Calculated properties

Ba6Cl3P2Sb (C2/m) / r²SCAN+rVV10 / E_hull 37 meV per atom / cohesive energy of the solid 4.23 eV/atom / crystal density 4.24 g/cm3 / formation energy with SOC -1.962 eV/atom
Cu2InSc2 (P42/mnm) / DFT (r2SCAN) / 3d-projected local density of states at the Fermi level per eV per scandium atom 1.15 / 3d-projected local density of states at the Fermi level per eV per copper atom 0.092 / 5s-projected local density of states at the Fermi level per eV per indium atom 0.023 / 5p-projected local density of states at the Fermi level per eV per indium atom 0.44
Br6In5K (C2/m) / r²SCAN+rVV10 / average net Bader charge per K atom 0.83 e / average net Bader charge per In atom 0.72 e / average net Bader charge per Br atom -0.74 e
Ag2MgSnTe4 (I-42m), electrons as charge carriers / r²SCAN with spin–orbit coupling (remark: The undoped crystal's own electrons and holes change the coefficient by 10 μV/K or more up to 10¹⁸ per cm³ at 600 K and up to 10¹⁹ at 900 K, and the second set's often at heavier doping and lower temperature too. Those values hang on the gap, and on giving electrons and holes the same relaxation time. r2SCAN usually makes a gap too narrow. HSE06 gives these bands a gap of 0.64 eV) / max. power factor/τ (Seebeck magnitude ≥ 100 μV/K, T = 300 K) 3.7 ×10¹⁰ W/(m K² s)
cubic trizirconium tetranitride / DFT (r2SCAN) / dω/dP of the highest-frequency phonon 1.8 cm-1/GPa / Grueneisen coefficient of the highest-lying vibrational mode 0.53 / incompressibility 194 GPa; vs observed: bulk modulus 213 GPa (equation of state)
IrNi2Sc4Zn (R-3m), -1.5% uniaxial strain along [1-100], other dimensions held / DFT-PBEsol / density of states within about 0.2 eV of the Fermi energy 0.614 states/eV per atom / ΔE vs. the undeformed cell 2.437 meV per atom / stress along the uniaxial loading direction (positive for tension) -3.050 GPa
alpha-rubidium azide / hybrid DFT (HSE06) / computed minimum direct band gap 5.573 eV
CaCuNi (Cm) / DFT (r2SCAN) / number of electrons in occupied 3d states per Ni atom 9.0 / E_F-referenced center of mass of the occupied Ni 3d partial DOS -1.58 eV / number of electrons in occupied 3d states per Cu atom 9.8 / E_F-referenced center of mass of the occupied Cu 3d partial DOS -3.13 eV